Calculated properties

ZnS2C2N2 (space group C2/m, monoclinic) by r2SCAN => modulus of rigidity (G) 10 GPa, elastic modulus 26 GPa
ordered Mg0.75Zn0.25O (space group Cmmm, orthorhombic) by r2SCAN+rVV10 => volume 9.3 Å³ per atom
Ga2La (space group P6/mmm, hexagonal) by r2SCAN => reflectance at a wavelength of 450 nm 47 %, reflectance at a wavelength of 550 nm 43 %, reflectance at a wavelength of 633 nm 44 %, reflectance at a wavelength of 650 nm 45 %
m-Al13Co4 (space group C2/m, monoclinic), pH: 7 by a Pourbaix diagram (r2SCAN, with tabulated energies of ions and oxides) => energy above the Pourbaix hull at pH = 7 and E = 0 V 3.16 eV per atom, fraction of atoms, not counting oxygen and hydrogen, that pass into solution or the gas phase at pH 7 and a potential of 0 V 24 %